1. CaGa2 (Imma): r2SCAN meta-GGA Ga quadrupolar coupling constant CQ (absolute value) 7.31 MHz, highest nuclear quadrupole resonance frequency of gallium 4.01 MHz; vs experiment: CaGa2 (P63/mmc): quadrupole coupling 18.3 MHz (for Ga, for ⁶⁹Ga, by nuclear magnetic resonance, on a powder)
2. InGaHfCl6 (P312): r²SCAN+rVV10 Ga quadrupolar coupling constant CQ (absolute value) 4.29 MHz, highest nuclear quadrupole resonance frequency of gallium 2.14 MHz, Vzz(Hf) 0.63 ×10²¹ V/m², η of the EFG at Hf 0.00, Hf quadrupolar coupling constant CQ (absolute value) 51.7 MHz, highest nuclear quadrupole resonance frequency of hafnium 11.1 MHz
3. Na2Mg2F7 (Fd-3m): r2SCAN meta-GGA Mg quadrupolar coupling constant CQ (absolute value) 3.17 MHz, highest nuclear quadrupole resonance frequency of magnesium 0.951 MHz
4. MnTi3S6 (R-3): r2SCAN meta-GGA S quadrupolar coupling constant CQ (absolute value) 3.94 MHz, highest nuclear quadrupole resonance frequency of sulfur 2.00 MHz
5. CrTiTe4 (P2/m): r²SCAN+rVV10 Ti quadrupolar coupling constant CQ (absolute value) 16.5 MHz, highest nuclear quadrupole resonance frequency of titanium 3.52 MHz
6. PdGa12Al6 (R-3): r2SCAN meta-GGA Al quadrupolar coupling constant CQ (absolute value) 5.38 MHz, highest nuclear quadrupole resonance frequency of aluminum 1.52 MHz
7. KSrUBr6 (P-31c): r²SCAN+U Sr quadrupolar coupling constant CQ (absolute value) 9.52 MHz, highest nuclear quadrupole resonance frequency of strontium 1.59 MHz, Vzz(Br) -7.46 ×10²¹ V/m², η of the EFG at Br 0.60, Br quadrupolar coupling constant CQ (absolute value) 55.7 MHz, highest nuclear quadrupole resonance frequency of bromine 29.5 MHz
8. SrAg2ZnSn (Imm2): r2SCAN meta-GGA Zn quadrupolar coupling constant CQ (absolute value) 7.12 MHz, highest nuclear quadrupole resonance frequency of zinc 2.05 MHz, Vzz(Sn) -7.11 ×10²¹ V/m², η of the EFG at Sn 0.72
9. Ta2Co2Zn (P4/mbm): r2SCAN meta-GGA Co quadrupolar coupling constant CQ (absolute value) 59.0 MHz, highest nuclear quadrupole resonance frequency of cobalt 12.6 MHz, Vzz(Zn) 4.22 ×10²¹ V/m², η of the EFG at Zn 0.00, Zn quadrupolar coupling constant CQ (absolute value) 12.4 MHz, highest nuclear quadrupole resonance frequency of zinc 3.73 MHz
10. Cu2CoBr6 (Ibam): r²SCAN+U+rVV10 Co quadrupolar coupling constant CQ (absolute value) 40.8 MHz, highest nuclear quadrupole resonance frequency of cobalt 8.74 MHz
11. BaPdGaAl (R3m): r2SCAN meta-GGA Pd quadrupolar coupling constant CQ (absolute value) 88.0 MHz, highest nuclear quadrupole resonance frequency of palladium 26.4 MHz, Vzz(Ga) 6.92 ×10²¹ V/m², η of the EFG at Ga 0.00, Ga quadrupolar coupling constant CQ (absolute value) 28.6 MHz, highest nuclear quadrupole resonance frequency of gallium 14.3 MHz
12. Ag8InAl2 (P-1): r2SCAN meta-GGA Al quadrupolar coupling constant CQ (absolute value) 3.55 MHz, highest nuclear quadrupole resonance frequency of aluminum 1.05 MHz
13. Sc2ZrRh5B2 (P4/mbm): r2SCAN meta-GGA Zr quadrupolar coupling constant CQ (absolute value) 3.53 MHz, highest nuclear quadrupole resonance frequency of zirconium 1.06 MHz, Vzz(B) -0.33 ×10²¹ V/m², η of the EFG at B 0.40, B quadrupolar coupling constant CQ (absolute value) 0.324 MHz, highest nuclear quadrupole resonance frequency of boron 0.166 MHz
14. SrPtBi (I41md): r²SCAN+rVV10 Bi quadrupolar coupling constant CQ (absolute value) 85.2 MHz, highest nuclear quadrupole resonance frequency of bismuth 14.0 MHz
15. KS2AtO8 (C2/m): r2SCAN meta-GGA S quadrupolar coupling constant CQ (absolute value) 9.07 MHz, highest nuclear quadrupole resonance frequency of sulfur 4.67 MHz, Vzz(At) -492 ×10²¹ V/m², η of the EFG at At 0.06
16. Ba2In7Ge (P-4m2): r2SCAN meta-GGA Ge quadrupolar coupling constant CQ (absolute value) 47.0 MHz, highest nuclear quadrupole resonance frequency of germanium 7.83 MHz
17. Na2CaPuBr8 (P2/m): r²SCAN+U Ca quadrupolar coupling constant CQ (absolute value) 3.63 MHz, highest nuclear quadrupole resonance frequency of calcium 0.766 MHz
18. La2N2S (C2/c): r2SCAN meta-GGA N quadrupolar coupling constant CQ (absolute value) 2.52 MHz, highest nuclear quadrupole resonance frequency of nitrogen 2.04 MHz, Vzz(S) -1.17 ×10²¹ V/m², η of the EFG at S 0.49, S quadrupolar coupling constant CQ (absolute value) 1.96 MHz, highest nuclear quadrupole resonance frequency of sulfur 1.02 MHz
19. Ba2CrZrO6 (I4/mmm): r²SCAN+U Cr quadrupolar coupling constant CQ (absolute value) 29.1 MHz, highest nuclear quadrupole resonance frequency of chromium 14.5 MHz, Vzz(Zr) -3.87 ×10²¹ V/m², η of the EFG at Zr 0.00, Zr quadrupolar coupling constant CQ (absolute value) 16.5 MHz, highest nuclear quadrupole resonance frequency of zirconium 4.94 MHz
20. BaSrSb3 (Pnna): r²SCAN+rVV10 Sr quadrupolar coupling constant CQ (absolute value) 17.1 MHz, highest nuclear quadrupole resonance frequency of strontium 2.83 MHz
21. A-site-ordered perovskite NdCu3Ru4O12: r²SCAN+U Ru quadrupolar coupling constant CQ (absolute value) 44.9 MHz, highest nuclear quadrupole resonance frequency of ruthenium 12.0 MHz, Vzz(O) -7.59 ×10²¹ V/m², η of the EFG at O 0.50, O quadrupolar coupling constant CQ (absolute value) 4.70 MHz, highest nuclear quadrupole resonance frequency of oxygen 1.35 MHz
22. Mg2IrAl3 (R-3m): r2SCAN meta-GGA Al quadrupolar coupling constant CQ (absolute value) 10.4 MHz, highest nuclear quadrupole resonance frequency of aluminum 2.86 MHz
23. C3H4F3NO (P21/c): r²SCAN+rVV10 N quadrupolar coupling constant CQ (absolute value) 3.40 MHz, highest nuclear quadrupole resonance frequency of nitrogen 3.04 MHz
24. C24H18Cl2N2PdS2 (P-1): r²SCAN+rVV10 S quadrupolar coupling constant CQ (absolute value) 28.1 MHz, highest nuclear quadrupole resonance frequency of sulfur 15.1 MHz, Vzz(Cl) 17.6 ×10²¹ V/m², η of the EFG at Cl 0.21, Cl quadrupolar coupling constant CQ (absolute value) 34.7 MHz, highest nuclear quadrupole resonance frequency of chlorine 17.5 MHz